{"compound": "Na6MgCH4Cl8", "space_group": "F-43m, No. 216", "method": "DFT (r2SCAN)", "volume [Å³ per atom]": 18.9}
{"compound": "Zn2NCl", "space_group": "R-3m, No. 166", "method": "hybrid DFT (HSE06)", "computed band gap [eV]": 1.65, "experiment": "Zn2NCl (Pna21): band gap 3.21 eV"}
{"compound": "Li3B4C4", "space_group": "P-6m2, No. 187", "method": "r2SCAN+rVV10", "energy of formation [eV per atom]": -0.29}
{"compound": "La2P", "space_group": "Fm-3m, No. 225", "method": "r2SCAN+rVV10", "net moment [μB per atom]": 0.00}